DFT results

compound & symmetry & case & measured & method & result \\
\hline
YOF & P63/mmc & - & YOF (R-3m): band gap = 7.2 eV (powder) & DFT (r2SCAN) & computed smallest direct gap 4.626 eV \\
Al3PSb2 & I-4m2 & - & - & hybrid DFT (HSE06) & computed smallest direct gap 1.511 eV \\
fergusonite LaNbO4 & No. 15 & - & band gap = 4.35 eV (monoclinic fergusonite, powder, UV-vis diffuse reflectance) & DFT (PBEsol) & computed smallest direct gap 3.776 eV \\
Zn2STe & No. 160 & +3% biaxial strain in the (10-10) plane, other dimensions held & - & hybrid DFT (HSE06) & computed smallest direct gap 1.034 eV \\
Y3Sc2Ga2N7 & No. 139 & on the lattice of Y3Sc2In2N7 & - & hybrid DFT (HSE06) & computed smallest direct gap 1.087 eV \\
In3YSb2S6 & Cm & - & - & hybrid DFT (HSE06) & computed smallest direct gap 1.807 eV \\
Cs2BaMgI2Br4 & No. 139 & - & - & hybrid DFT (HSE06) & computed smallest direct gap 4.904 eV; hole mass (harmonic mean over directions) 1.416 m_e \\
RbNaLiP & No. 160 & - & - & mBEEF & computed smallest direct gap 0.644 eV \\